Computed values

* RhAs (space group Pnma, No. 62): r2SCAN lattice constant a 5.678 Å, lattice constant b 3.614 Å, lattice constant c 6.092 Å, density 9.449 g/cm³, mean distance to the nearest neighbour 2.427 Å, shortest distance from As to its first shell of neighbours 2.427 Å [observed: a = 5.65, b = 3.6, c = 6.06 Å (on the paper's own axes), density = 9.72 g/cm³ (cherepanovite)]
* MgIn₂SnP₄ (space group I-42m, No. 121), temperature: 300: Boltzmann equation in r2SCAN+rVV10 mean lattice thermal conductivity in r2SCAN with dispersion forces at 300 K 25.1 W/(m K), lattice thermal conductivity in its worst direction at 300 K by the Boltzmann equation in r2SCAN 25.02 W/(m K), ratio of the best direction's lattice thermal conductivity to the worst's at 300 K by the Boltzmann equation in r2SCAN 1.01, mean width of the phonons, as a share of their frequency, at 300 K by the Boltzmann equation in r2SCAN 0.40 %, share of the lattice thermal conductivity that is tunnelling between modes at 300 K by the Boltzmann equation in r2SCAN 0.27 %